First-principles data

Calculations on thortveitite-type Sc<sub>2</sub>Ge<sub>2</sub>O<sub>7</sub> (under biaxial strain of -1.5% in the (100) plane) with r2SCAN meta-GGA (remark: without LO-TO splitting) yield a highest optical phonon frequency at Γ of 1036 1/cm.

With r2SCAN+rVV10, we obtain for C14H16AuS6 (space group P-1) (remark: metallic, and in good metals electrons carry most of the heat) a bulk/shear modulus ratio of 1.93, a longitudinal speed of sound of 3.27 km s⁻¹, a transverse elastic wave velocity v<sub>t</sub> of 1.81 km s⁻¹, an average sound velocity of 2.01 km s⁻¹, a characteristic Debye temperature Θ of 268 K and a theoretical minimum κ<sub>L</sub> of 0.76 W/(m K).

With r2SCAN meta-GGA, we obtain for Ba<sub>5</sub>ZnIn<sub>4</sub> (space group P4/mmm) a width of the hyperbolic region of 0.00 eV and a mean imaginary dielectric constant ε₂ due to interband transitions at wavelengths of 800 to 2500 nm of 25.

With r2SCAN+rVV10 with HSE06 band edges, we obtain for Al substituting for Sn in Sn(IO<sub>3</sub>)<sub>4</sub> (space group P-1) an emission FWHM at 300 K for electron capture in charge state 0 of 0.69 eV.

Calculations on MgB<sub>2</sub>C<sub>2</sub> (space group Cmce) (600 K) with r2SCAN meta-GGA yield a median mean free path of heat carriers of 7.0 nm, a median group speed of heat-conducting phonon modes of 7.4 km s⁻¹ and a median heat-carrier lifetime of 1.1 ps.

With r2SCAN meta-GGA, we obtain for Mg<sub>2</sub>Rh<sub>5</sub>B<sub>2</sub>As (space group P4/mbm) an ε<sub>2</sub>^inter(3 eV) of 15 and an ε<sub>2</sub>^inter(5 eV) of 6.8.

With r2SCAN meta-GGA, we obtain for V<sub>2</sub>MnRh (space group P4/mmm) a width of the hyperbolic region of 0.00 eV and a mean imaginary dielectric constant ε₂ due to interband transitions at wavelengths of 800 to 2500 nm of 42.

In experiments on MoO3 (Pnma), the volume is 12.68 Å³/atom (293 K, diffraction). With r2SCAN meta-GGA, we obtain for MoO<sub>3</sub> (space group R-3) a cell volume per atom of 13.5 Å3/atom.